Computed values

r²SCAN predicts that orthorhombic LaRhPd [Imma] has a dNN(Pd–Pd) of 2.71 Å, a first-neighbor distance r(Rh–Pd) of 2.73 Å and a first-neighbor distance r(La–Rh) of 3.19 Å. r²SCAN+rVV10 predicts that monoclinic V10Fe [C2/m] has a cell volume per atom of 12.8 Å^3/atom. r²SCAN gives orthorhombic LiRh2Zn3 [Cmmm] a rhodium 4d density of states at the Fermi energy per eV per rhodium atom of 0.33 and a zinc 3d density of states at the Fermi energy per eV per zinc atom of 0.011. r²SCAN gives Sr2Pt6AlP [R-3m] a L* value of 77, an a* (CIELAB colour) of -1, a CIELAB yellow-blue coordinate b* of 2 and a metric chroma C*ab of 3. r²SCAN predicts that orthorhombic W2NiPt3 [Pma2] has a shear modulus μ of 101 GPa and a modulus of elasticity in tension of 272 GPa. HSE06 predicts that cubic Fr2NbCl6 [Fm-3m] has a largest unsigned sphere-projected magnetic moment among niobium sites of 0.65 Bohr magnetons. r²SCAN+rVV10 predicts that cubic In3GaBi4 [P-43m] has a L* value of 79, an a* (CIELAB colour) of 1, a CIELAB yellow-blue coordinate b* of 4 and a metric chroma C*ab of 4. r²SCAN predicts that cubic Ca4Re25 [I-43m] (face: (1 0 0)) has a Wulff-averaged surface energy of 2.43 J/m^2, a largest {hkl} Wulff area fraction of 37 %, a flatness of the crystal's equilibrium form of 1, an elongation of the equilibrium crystal habit of 1, a Wulff crystal sphericity of 0.96 and a formation energy of a 5 nm nanoparticle of 0.444 eV atom⁻¹. r²SCAN+DMFT at 600 K with a fixed double counting, paramagnetic predicts that orthorhombic Hf6CrMn3Ga2N2 [Imma] has a DMFT-calculated electronic gap of the paramagnet of 0.0 eV, a DMFT instantaneous local magnetic moment of 2.38 Bohr magnetons and a local magnetic moment at long times in dynamical mean-field theory of 1.16 Bohr magnetons. r²SCAN+U predicts that SrCeVO4 [I4mm] has an E_hull of 7 meV per atom and a mass density of 6.07 g cm⁻³. r²SCAN gives tetragonal CrPt2Ag [P4/mmm] a cell volume per atom of 15.2 Å^3/atom. r²SCAN+rVV10+SOC predicts that triclinic Cd3Zn13Au2Se12Te6 [P1] (short dopant–dopant distance) (remark: doubtful: it includes the strain energy of another functional's geometry) has a pair interaction energy E_int (negative values indicate attraction) of -0.782 eV. r²SCAN gives monoclinic CaNb2O6 [C2/m] (absolute temperature 600 K) a median vg (heat carriers, highest-κ direction) of 2.7 km/s and a median phonon scattering time for heat-carrying modes in the direction of best heat conduction of 2.0 ps. r²SCAN+U gives trigonal ZnCoF6 [P-31c] a density of states effective mass for electrons of 15 m0, a 300 K effective density of conduction-band states NC of 1.4e+21 per cm³, a spacing of the two lowest conduction bands in the spin channel of the CBM of 0.00 eV, an effective hole mass of 14 m0, a hole density-of-states effective mass of 12 m0 and a hole effective density of states (Nv) at room temperature of 1.1e+21 per cm³. r²SCAN predicts that cubic AgNi4Se8 [F-43m] has an unscreened Drude plasma energy of 2.50 eV, a first (lowest) plasmon energy of 19.25 eV, a −ε′/ε″ (633 nm) of 0.12, a solar energy absorption of an opaque layer of 48 %, a fraction of daylight transmitted by a 10-nm-thick film of 36 % and a mean imaginary part of the interband dielectric function from 800 to 2500 nm of 28. r²SCAN+rVV10 gives a film of Cr2O3 (10-11) [R-3c] on LiTa3O8 (010) [C2/c] a work of separation of 2.32 J/m^2, a shortest film–substrate distance of 1.95 Å and a dipole-induced potential shift at the interface of -1.00 eV. Experiment gives Zn2SiO4 (R-3) a volume of 12.52 Å³/atom (diffraction). rigid-ion Morse (force field) predicts that orthorhombic Zn2SiO4 [Pbam] has a cell volume per atom of 9.2 Å^3/atom. r²SCAN+rVV10 predicts that orthorhombic Ba3SnAs4 [Pnma] has a calculated band gap of 0.79 eV. r²SCAN + SOC predicts that Cs2MgF4 [I4/mmm] has a spin splitting of the valence band of 0.00 meV, a linear-in-k valence-band spin-splitting parameter of 0.00 eV Å, a conduction-band spin splitting of 0.00 meV and a SOC-induced spin-splitting parameter α (conduction band) of 0.00 eV Å. When MgO (Fm-3m) is measured, the thermal conductivity is 52 W/(m K) (300 K, handbook value), the thermal conductivity is 37.7 W/(m K) (298 K) and the thermal conductivity is 42 W/(m K) (ceramic, 293 K, commercial material). PBEsol predicts that h-MgO [P63/mmc] has a lowest optical-branch frequency at the BZ center (negative for an imaginary mode) of 290.5 1/cm, a lattice thermal conductivity at room temperature, averaged over x, y and z of 74.86 W/m·K, a κL (⊥ c, 300 K) of 53.34 W/m·K, a κph ∥ c at room temperature of 117.9 W/m·K and an average lattice thermal conductivity of the isotopically pure crystal at room temperature of 80.71 W/m·K. PET-MAD-S 1.6 (machine-learned potential) gives trigonal Al3Ga3P2As4 [P3m1] an E_form of -0.55 eV atom⁻¹. r²SCAN gives hexagonal YZnSn [P6_3/mmc] a L* value of 78, an a* (CIELAB colour) of 4, a CIELAB yellow-blue coordinate b* of 1 and a metric chroma C*ab of 4. r²SCAN gives orthorhombic CaPd2Al10 [Cmcm] a ρλ product along the least favorable axis of 33.0 ×10⁻¹⁶ Ω m². r²SCAN predicts that hexagonal Mg3NiRh2In3 [P-62m] has a plasma frequency of 4.88 eV, a √⟨v_F²⟩ of 6.47 ×10⁵ m/s, an interconnect figure of merit ρλ of 14.4 ×10⁻¹⁶ Ω m², a minimum plasma frequency of 3.87 eV, a ħω_p (max) of 5.31 eV and a product of bulk resistivity and mean free path (ρ0λ) along the optimal axis of 13.0 ×10⁻¹⁶ Ω m².